{"formula": "TiMoH3", "sg": "P4/nmm", "case": "element: H", "xc": "r2SCAN, harmonic", "ratio of the lowest phonon gap's upper edge to its lower (1 if there is no gap) by r2SCAN": 3.44, "zero-point energy by r2SCAN [meV per atom]": 154.7, "vibrational entropy at 298 K by r2SCAN [J/(mol K)]": 58.5, "harmonic heat capacity at 298 K by r2SCAN [J/(mol K)]": 52.5, "mean frequency of H's vibrations by r2SCAN [cm⁻¹]": 1248, "root-mean-square displacement of H along one axis at 298 K by r2SCAN [Å]": 0.126}
{"formula": "SnS (tin monosulfide)", "sg": "P21/m, No. 11", "expt.": "SnS (Pnma): heat capacity 49.3 J/(mol K) (298 K)", "xc": "PET-MAD, harmonic, at constant volume, on a structure that the potential relaxed and DFT didn't", "harmonic heat capacity at 298 K by a learned potential [J/(mol K)]": 47.6}
{"formula": "CsInSe2 (cesium indium selenide)", "sg": "I4/mcm, No. 140", "xc": "PET-OMAD-S (machine-learned potential)", "entropy at 298.15 K [J/(mol K)]": 185.08}
{"formula": "BaSr3S4", "sg": "Pm-3m", "xc": "PBEsol", "mean electronic relative permittivity": 4.897, "mean linear thermal expansion coefficient at 300 K [10⁻⁶/K]": 13.55, "mean Grüneisen parameter at 300 K": 1.480, "heat capacity at constant pressure at 300 K [J/(mol K)]": 193.68, "entropy at 298.15 K [J/(mol K)]": 286.72, "long-wavelength refractive index (mean over directions)": 2.213}
{"formula": "SrCu2Se2", "sg": "I4/mmm", "xc": "PBEsol", "lowest optical phonon at the zone centre (negative if imaginary) [cm⁻¹]": 80.96, "mean linear thermal expansion coefficient at 300 K [10⁻⁶/K]": 24.73, "thermal expansion coefficient across the c axis at 300 K [10⁻⁶/K]": 30.63, "thermal expansion coefficient along the c axis at 300 K [10⁻⁶/K]": 12.92, "mean Grüneisen parameter at 300 K": 2.399, "heat capacity at constant pressure at 300 K [J/(mol K)]": 127.60}
{"formula": "Be4Te3S", "sg": "P-43m", "xc": "PET-OMAD-S (machine-learned potential)", "mean linear thermal expansion coefficient at 300 K [10⁻⁶/K]": 8.452, "mean Grüneisen parameter at 300 K": 0.961, "heat capacity at constant pressure at 300 K [J/(mol K)]": 163.12, "entropy at 298.15 K [J/(mol K)]": 193.68}
{"formula": "CsMgBr3 (cesium magnesium bromide)", "sg": "P63/mmc, No. 194", "xc": "r2SCAN, harmonic, at constant volume", "harmonic heat capacity at 298 K by r2SCAN [J/(mol K)]": 120.5}
{"formula": "NaFeAs (sodium iron arsenide)", "sg": "P4/nmm, No. 129", "xc": "PBEsol", "lowest optical phonon at the zone centre (negative if imaginary) [cm⁻¹]": 137.8, "mean linear thermal expansion coefficient at 300 K [10⁻⁶/K]": 15.46, "mean Grüneisen parameter at 300 K": 0.977, "heat capacity at constant pressure at 300 K [J/(mol K)]": 70.92, "entropy at 298.15 K [J/(mol K)]": 88.11}
{"formula": "BaAlSiH", "sg": "P3m1, No. 156", "xc": "PET-OMAD-S (machine-learned potential)", "lowest optical phonon at the zone centre (negative if imaginary) [cm⁻¹]": 142.4, "mean linear thermal expansion coefficient at 300 K [10⁻⁶/K]": 13.34, "thermal expansion coefficient across the c axis at 300 K [10⁻⁶/K]": 7.612, "thermal expansion coefficient along the c axis at 300 K [10⁻⁶/K]": 24.80, "mean Grüneisen parameter at 300 K": 1.233, "heat capacity at constant pressure at 300 K [J/(mol K)]": 75.08}
{"formula": "LiGaGe (lithium gallium germanide)", "sg": "F-43m, No. 216", "xc": "PET-OMAD-S (machine-learned potential)", "lowest optical phonon at the zone centre (negative if imaginary) [cm⁻¹]": 212.7, "mean linear thermal expansion coefficient at 300 K [10⁻⁶/K]": 18.89, "mean Grüneisen parameter at 300 K": 1.391, "heat capacity at constant pressure at 300 K [J/(mol K)]": 69.90, "entropy at 298.15 K [J/(mol K)]": 89.94}
{"formula": "body-centered tetragonal indium (In)", "expt.": "linear thermal expansion coefficient 33 10⁻⁶/K (face-centred tetragonal, 293 to 373 K), Grüneisen parameter 2.37, heat capacity 26.9 J/(mol K) (300 K), standard entropy 58.07 J/(mol K) (A6 (tetragonal), 298 K)", "xc": "PBEsol", "mean linear thermal expansion coefficient at 300 K [10⁻⁶/K]": 30.26, "mean Grüneisen parameter at 300 K": 2.478, "heat capacity at constant pressure at 300 K [J/(mol K)]": 26.72, "entropy at 298.15 K [J/(mol K)]": 57.70}
{"formula": "vacancy-ordered double perovskite cesium hexabromostannate (Cs2SnBr6)", "sg": "Fm-3m, No. 225", "xc": "PBEsol, harmonic", "ratio of the lowest phonon gap's upper edge to its lower (1 if there is no gap) by PBEsol": 1.29, "zero-point energy by PBEsol [meV per atom]": 16.1, "vibrational entropy at 298 K by PBEsol [J/(mol K)]": 470.7, "harmonic heat capacity at 298 K by PBEsol [J/(mol K)]": 219.6}
{"formula": "WC-type tantalum carbide (TaC)", "sg": "P-6m2, No. 187", "expt.": "TaC (Fm-3m): heat capacity 36.8 J/(mol K) (298.15 K); TaC (cubic, Fm-3m): linear thermal expansion coefficient 6.7 10⁻⁶/K; TaC (fcc, Fm-3m): linear thermal expansion coefficient 6.29 10⁻⁶/K, linear thermal expansion coefficient 6.3 10⁻⁶/K", "xc": "PBEsol", "lowest optical phonon at the zone centre (negative if imaginary) [cm⁻¹]": 505.2, "mean linear thermal expansion coefficient at 300 K [10⁻⁶/K]": 6.428, "thermal expansion coefficient across the c axis at 300 K [10⁻⁶/K]": 6.146, "thermal expansion coefficient along the c axis at 300 K [10⁻⁶/K]": 6.994, "mean Grüneisen parameter at 300 K": 2.013, "heat capacity at constant pressure at 300 K [J/(mol K)]": 40.76}
{"formula": "double perovskite Ba2YSbO6", "case": "element: Y", "xc": "r2SCAN, harmonic", "ratio of the lowest phonon gap's upper edge to its lower (1 if there is no gap) by r2SCAN": 1.13, "zero-point energy by r2SCAN [meV per atom]": 55.0, "vibrational entropy at 298 K by r2SCAN [J/(mol K)]": 249, "frequency of the octahedra's tilt (negative if imaginary) by r2SCAN [cm⁻¹]": 26, "mean frequency of Y's vibrations by r2SCAN [cm⁻¹]": 212, "mean force constant of Y by r2SCAN [N/m]": 270}
{"formula": "zinc-blende ZnTe", "expt.": "linear thermal expansion coefficient 8.3 10⁻⁶/K, Grüneisen parameter 0.07 (zincblende, low-temperature limit, from thermal expansion), heat capacity 51 J/(mol K) (cubic, 300 K), standard entropy 79.496 J/(mol K)", "xc": "LDA", "mean linear thermal expansion coefficient at 300 K [10⁻⁶/K]": 7.618, "mean Grüneisen parameter at 300 K": 0.867, "heat capacity at constant pressure at 300 K [J/(mol K)]": 48.22, "entropy at 298.15 K [J/(mol K)]": 80.04}
{"formula": "CuTlSe2", "sg": "I-42d", "expt.": "standard entropy 180 J/(mol K) (at 298 K, by electromotive force measurements)", "xc": "PBEsol", "lowest optical phonon at the zone centre (negative if imaginary) [cm⁻¹]": 44.81, "mean linear thermal expansion coefficient at 300 K [10⁻⁶/K]": 7.289, "mean Grüneisen parameter at 300 K": 0.765, "heat capacity at constant pressure at 300 K [J/(mol K)]": 96.72, "entropy at 298.15 K [J/(mol K)]": 171.48}
{"formula": "Ti3AlC2 (titanium aluminum carbide 312)", "sg": "P63/mmc, No. 194", "expt.": "Sommerfeld coefficient 4.5 mJ/(mol K²) (MAX phase, low-temperature heat capacity)", "xc": "PBEsol with the coupling to phonons", "Sommerfeld coefficient γ [mJ/(mol K²)]": 5.32}
{"formula": "ZrZnInAl", "sg": "Pmmm", "case": "element: Zr", "xc": "PBEsol, harmonic", "ratio of the lowest phonon gap's upper edge to its lower (1 if there is no gap) by PBEsol": 1, "zero-point energy by PBEsol [meV per atom]": 31.3, "vibrational entropy at 298 K by PBEsol [J/(mol K)]": 131.6, "mean frequency of Zr's vibrations by PBEsol [cm⁻¹]": 174, "mean force constant of Zr by PBEsol [N/m]": 177, "root-mean-square displacement of Zr along one axis at 0 K by PBEsol [Å]": 0.0346}
{"formula": "Co2NiBe3", "sg": "Cmcm", "case": "element: Ni", "xc": "a learned potential, harmonic, at constant volume, on a structure that the potential relaxed and DFT didn't", "harmonic heat capacity at 298 K by a learned potential [J/(mol K)]": 115.2}
{"formula": "Ho2InGe2 (holmium indium germanide)", "sg": "P4/mbm, No. 127", "xc": "a learned potential, quasi-harmonic to first order, at constant pressure, on a structure that the potential relaxed and DFT didn't", "heat capacity at constant pressure at 300 K by a learned potential [J/(mol K)]": 124.0}
{"formula": "CeRuN2", "sg": "P4/mmm", "xc": "a learned potential, harmonic, at constant volume, on a structure that the potential relaxed and DFT didn't", "harmonic heat capacity at 298 K by a learned potential [J/(mol K)]": 80.8}
{"formula": "ZrHg3 intermetallic", "sg": "Pm-3m, No. 221", "xc": "PBEsol", "lowest optical phonon at the zone centre (negative if imaginary) [cm⁻¹]": 60.72, "mean linear thermal expansion coefficient at 300 K [10⁻⁶/K]": 15.96, "mean Grüneisen parameter at 300 K": 2.465, "heat capacity at constant pressure at 300 K [J/(mol K)]": 103.80, "entropy at 298.15 K [J/(mol K)]": 199.56}
{"formula": "W3Re", "sg": "Pm-3n", "xc": "PET-MAD, harmonic (on a structure that the potential relaxed and DFT didn't)", "ratio of the lowest phonon gap's upper edge to its lower (1 if there is no gap) by a learned potential": 1, "zero-point energy by a learned potential [meV per atom]": 25.5, "vibrational entropy at 298 K by a learned potential [J/(mol K)]": 148.0, "harmonic heat capacity at 298 K by a learned potential [J/(mol K)]": 96.0}
{"formula": "HgO (mercuric oxide)", "sg": "C2/c, No. 15", "expt.": "HgO (red orthorhombic, Pnma): heat capacity 44.06 J/(mol K) (single crystal, 298 K); HgO (red, Pnma): standard entropy 70 J/(mol K) (298 K)", "xc": "PBEsol, harmonic", "ratio of the lowest phonon gap's upper edge to its lower (1 if there is no gap) by PBEsol": 1.36, "zero-point energy by PBEsol [meV per atom]": 42.7, "vibrational entropy at 298 K by PBEsol [J/(mol K)]": 73.4, "harmonic heat capacity at 298 K by PBEsol [J/(mol K)]": 42.8}